DFT results

GeSe in P63/mmc, +1.2% biaxial strain in the (10-10) plane / DFT (r2SCAN) / lattice constant c 7.136 Å / density 5.502 g/cm³ / mean distance to the nearest neighbour 2.831 Å / shortest distance from Se to its first shell of neighbours 2.831 Å / longest distance from Se to its first shell of neighbours 2.859 Å / strain normal to the (10-10) plane -1.207 %; vs experiment: unstrained GeSe (orthorhombic, Pnma): density = 5.6 g/cm³ (298 K)
PtSSe in P3m1 / r2SCAN+D3(BJ) (remark: doubtful: two programs disagree under rVV10) / lattice constant c 20.68 Å
tetragonal Pd$_{2}$ZrSr in P4/mmm, ε$_{biax}$ = -1% in the (001) plane / DFT (r2SCAN) (remark: doubtful: the k-mesh, or the interpolation on it, may be too coarse) / lattice constant c 7.484 Å / density 7.444 g/cm³ / strain normal to the (001) plane 0.859 %
SnC2N2Se2 in P-1 / r2SCAN+rVV10 (remark: doubtful: two programs disagree under rVV10) / lattice constant c 10.40 Å
tetragonal Bi$_{4}$Pt$_{4}$Ti$_{3}$ in I$\bar{4}$2m, ε$_{biax}$ = +1% in the (100) plane / hybrid DFT (HSE06) / lattice constant c 12.47 Å / density 11.72 g/cm³ / mean distance to the nearest neighbour 2.669 Å / shortest distance from Pt to its first shell of neighbours 2.603 Å / longest distance from Pt to its first shell of neighbours 2.782 Å / strain normal to the (100) plane -1.205 %
trigonal Pb$_{3}$P$_{2}$Se$_{6}$ in P$\bar{3}$, under uniaxial strain of +1% in the [1$\bar{1}$00] direction / hybrid DFT (HSE06) / lattice constant c 6.748 Å / density 6.041 g/cm³ / mean distance to the nearest neighbour 2.489 Å / shortest distance from P to its first shell of neighbours 2.264 Å / longest distance from P to its first shell of neighbours 2.267 Å / mean transverse strain -0.391 %
rhombohedral Mg$_{6}$SeTe$_{5}$ in R3, ε$_{biax}$ = +1% in the (10$\bar{1}$0) plane / hybrid DFT (HSE06) / lattice constant c 22.23 Å / density 3.646 g/cm³ / mean distance to the nearest neighbour 2.718 Å / shortest distance from Te to its first shell of neighbours 2.779 Å / longest distance from Te to its first shell of neighbours 2.827 Å / strain normal to the (10-10) plane -0.949 %
VMoF6 in R-3, +2.25% uniaxial strain along [11-20] / hybrid DFT (HSE06) / lattice constant c 13.67 Å / density 3.784 g/cm³ / mean distance to the nearest neighbour 1.954 Å / shortest distance from F to its first shell of neighbours 1.939 Å / longest distance from F to its first shell of neighbours 2.049 Å / mean transverse strain -0.201 %
C6H8O4 in P1, at 1 GPa / r2SCAN+D3(BJ) / lattice constant c 8.092 Å / density 1.623 g/cm³ / mean distance to the nearest neighbour 1.093 Å / shortest distance from O to its first shell of neighbours 0.975 Å / longest distance from O to its first shell of neighbours 1.439 Å; vs experiment: C6H8O4 (P1): a = 4.558, b = 4.747, c = 8.15 Å (293 K, X-ray diffraction, on the paper's own axes)